Simulation summary

## rhombohedral LaCoNi₂Ga₄ (R-3m, rhombohedral)
r2SCAN meta-GGA results
net magnetization: 0.0 Bohr magnetons per atom

## rhombohedral BaTiO3 (R3m)
PET-OMAD-S+D3(BJ) (machine-learned potential) results
volume per atom: 12 Å³/atom
experimental value: volume 12.84 Å³/atom (diffraction)

## BaSrLaBiO6 (Pc)
r2SCAN shifted to the HSE06 gap results
refractive index (589 nm, nearly ⊥ ab plane): 2.03
index of refraction for b-polarized light (589 nm): 2.07
refractive index at 589 nm for light polarized at 9° to a: 2.07

## monoclinic V₂WO₈ (Cm, monoclinic)
HSE06 hybrid DFT results
high-frequency dielectric constant: 4.86
optical index n: 2.21
birefringence magnitude: 0.434
sub-gap reflectivity R: 0.141
clamped-ion polarisability: 19.2 Å³ per formula unit

## monoclinic Ba₂Al₂Si₃ (C2/m, monoclinic)
r2SCAN meta-GGA results
absorption cross section per particle volume (C_abs/V) for a small sphere immersed in water, 400 to 700 nm: 11 μm²/μm³
absorption cross section per particle volume (C_abs/V) for a small sphere immersed in water, 700 to 1350 nm: 4.0 μm²/μm³

## tetragonal GeSe (I4/m, tetragonal)
r2SCAN+rVV10 results
effective mass of electrons in the (001) plane: 0.24 m0
conduction-band effective mass along c: 3.0 m0

## orthorhombic LaCo₅P₂ (Immm, orthorhombic)
r2SCAN meta-GGA results
volume scaling exponent of the magnetic moment: 8.86
inverse volume compressibility: 131 GPa

## HfNbGaC (P-3m1)
r2SCAN meta-GGA results
principal EFG component Vzz at the Hf site: 10.7 ×10²¹ V/m²
EFG asymmetry parameter η at the Hf site: 0.00
magnitude of e²qQ/h at the Hf site: 869 MHz
highest ν_NQR(Hf): 186 MHz
principal EFG component Vzz at the Nb site: 0.42 ×10²¹ V/m²
EFG asymmetry parameter η at the Nb site: 0.00

## hexagonal K₆HgS₄ (P6₃mc, hexagonal), P_S
r2SCAN+rVV10, against HSE06's band edges results
deepest defect level measured from the nearest band edge: 1.04 eV
donor energy level below the bottom of the conduction band: 1.71 eV
dopant acceptor ionization energy EA − EV: 1.62 eV

## Zr3CoNiPdAl3 (P-6)
r2SCAN meta-GGA results
magnitude of e²qQ/h at the Co site: 80.7 MHz
highest ν_NQR(Co): 17.3 MHz
principal EFG component Vzz at the Ni site: 3.56 ×10²¹ V/m²
EFG asymmetry parameter η at the Ni site: 0.02
magnitude of e²qQ/h at the Ni site: 13.9 MHz
highest ν_NQR(Ni): 6.97 MHz

## Ruddlesden–Popper NaPrTiO₄, (100) face, outermost layer NaPrTiO₄, subsurface NaPrTiO₄
r2SCAN meta-GGA results
outward relaxation of surface Na atoms relative to the slab center: -0.28 Å
outward relaxation of surface Pr atoms relative to the slab center: -0.23 Å
outward relaxation of surface Ti atoms relative to the slab center: -0.05 Å

## tetragonal NbMn₂Ni₉ (P4/mmm, tetragonal)
r2SCAN meta-GGA results
average Bader volume per Nb atom: 12.0 Å3
average Bader volume per Mn atom: 10.2 Å3
average Bader volume per Ni atom: 11.8 Å3

## cubic ScHfRuRh (F-43m, cubic)
r2SCAN meta-GGA results
occupation n_3d per Sc atom: 1.8
DOS-weighted average of E − EF over occupied Sc 3d states: -2.79 eV
occupation n_5d per Hf atom: 2.8
DOS-weighted average of E − EF over occupied Hf 5d states: -3.06 eV
occupation n_4d per Ru atom: 7.5
DOS-weighted average of E − EF over occupied Ru 4d states: -2.59 eV

## CaLaAg4Si4 (P4/mmm)
r2SCAN meta-GGA results
magnitude of e²qQ/h at the La site: 30.4 MHz
highest ν_NQR(La): 6.51 MHz
principal EFG component Vzz at the Ag site: -2.95 ×10²¹ V/m²
EFG asymmetry parameter η at the Ag site: 0.56

## tetragonal TiV₄Mo₅ (P4/mmm, tetragonal)
r2SCAN meta-GGA results
remark: metallic, and in good metals electrons carry most of the heat
bulk-to-shear modulus ratio: 5.09
speed of longitudinal sound waves: 5.79 km/s
transverse elastic wave velocity vt: 2.28 km/s
vm: 2.59 km/s
TD: 315 K
minimum lattice thermal conductivity: 0.97 W m⁻¹ K⁻¹

## PuI3Br (Imma)
r2SCAN+rVV10 results
average Bader volume per Pu atom: 20.8 Å3
average Bader volume per I atom: 49.6 Å3
average Bader volume per Br atom: 39.3 Å3